DFT results

1. Cs2CdCl4 (caesium tetrachlorocadmate) in Cmcm, No. 63: DFT-PBE average volume per atom 44 Å³ per atom; vs expt.: Cs2CdCl4 (I4/mmm): volume 33.36 Å³/atom (diffraction)
2. Th2AsO3 in I4/mmm: DFT-r2SCAN average volume per atom 18 Å³ per atom
3. FeCrO4H2 in Pm, No. 6: r²SCAN+rVV10 average volume per atom 9 Å³ per atom
4. MoSi3C4 in P3m1, No. 156: PET-OMAD-S (machine-learned potential) average volume per atom 11 Å³ per atom
5. YCd2AuS4 in P-3m1: r²SCAN+rVV10 average volume per atom 26 Å³ per atom
6. Al3Fe2Y3O12 in Ia-3d, No. 230: r²SCAN+U average volume per atom 11 Å³ per atom
7. Lu2SbS3Br3 in P21/m, No. 11: r²SCAN+D4 average volume per atom 29 Å³ per atom
8. Ru3B2 in P63/mmc: DFT-r2SCAN average volume per atom 11 Å³ per atom
9. Zr2NCl2 in P-3m1: r²SCAN+rVV10 average volume per atom 18 Å³ per atom
10. ZnRe in P63/mmc, No. 194: DFT-r2SCAN average volume per atom 15 Å³ per atom
11. TaLi5O5 in C2/m, No. 12: DFT-r2SCAN average volume per atom 10 Å³ per atom
12. Li4CrN3 in C2/m: DFT-r2SCAN average volume per atom 10 Å³ per atom
13. TiHfN in Pmn21, No. 31: DFT-PBE average volume per atom 14 Å³ per atom
14. RbAlW2O8 (rubidium aluminium tungstate) in P-3m1, No. 164: DFT-r2SCAN average volume per atom 17 Å³ per atom
15. RhU2C2 in I4/mmm, No. 139: DFT-r2SCAN average volume per atom 15 Å³ per atom
16. Ba6N2Te3 in R-3c, No. 167: r²SCAN+rVV10 average volume per atom 34 Å³ per atom
17. Zn4Li4AsP3 in P-43m, No. 215: DFT-PBEsol average volume per atom 16 Å³ per atom
18. BeK3F5 in I4/mcm, No. 140: DFT-r2SCAN average volume per atom 15 Å³ per atom; vs expt.: BeK3F5 (P4/ncc): volume 15.38 Å³/atom (diffraction)
19. Ca3SrN in R3m, No. 160: DFT-r2SCAN average volume per atom 32 Å³ per atom
20. cubic zirconium(IV) carbide: DFT-PBEsol average volume per atom 13 Å³ per atom; vs expt.: volume 12.98 Å³/atom (298 K, diffraction)
21. Nb2O5 (diniobium pentoxide) in Cmm2, No. 35: DFT-r2SCAN average volume per atom 14 Å³ per atom; vs expt.: Nb2O5 (C2/c): volume 11.91 Å³/atom (diffraction)
22. 2H-carborundum, +2% biaxial strain in the (0001) plane: PBEsol+D3(BJ) average volume per atom 11 Å³ per atom; vs expt.: unstrained SiC (P63mc): volume 10.34 Å³/atom (diffraction)
23. CsSnCl3 (caesium tin chloride) in R-3c, No. 167: r²SCAN+rVV10 average volume per atom 33 Å³ per atom; vs expt.: CsSnCl3 (Pm-3m): volume 33.35 Å³/atom (diffraction)
24. MoW2C3 in P-6m2, No. 187: SevenNet-0 (machine-learned potential) average volume per atom 11 Å³ per atom
25. Al2InP3 in I-4m2, No. 119: PET-MAD-S 1.6 (machine-learned potential) average volume per atom 22 Å³ per atom
26. Pt (platinum), -1.5% biaxial strain in the (001) plane: SevenNet-l3i5 (machine-learned potential) average volume per atom 16 Å³ per atom; vs expt.: unstrained Pt (Fm-3m): volume 15.08 Å³/atom (diffraction)
27. Cd2AgAu in Fm-3m, No. 225: PET-OMAD-S (machine-learned potential) average volume per atom 18 Å³ per atom; vs expt.: volume 18.35 Å³/atom (diffraction)
28. SrNaP in P-62m, No. 189: PET-MAD-S 1.6 (machine-learned potential) average volume per atom 25 Å³ per atom
29. CrK2S2 in Immm, No. 71: DFT-r2SCAN average volume per atom 25 Å³ per atom
30. Hf5C2N3 in C2/m: DFT (LDA) average volume per atom 11 Å³ per atom
31. hcp hafnium metal in P63/mmc, No. 194, +1% biaxial strain in the (0001) plane: PET-OMat-S (machine-learned potential) average volume per atom 23 Å³ per atom; vs expt.: unstrained Hf (P63/mmc): volume 22.35 Å³/atom (diffraction)
32. HgSrO2 in R-3m, No. 166, -0.75% biaxial strain in the (0001) plane: DFT-PBEsol average volume per atom 20 Å³ per atom; vs expt.: unstrained HgSrO2 (P3221): volume 20.14 Å³/atom (diffraction)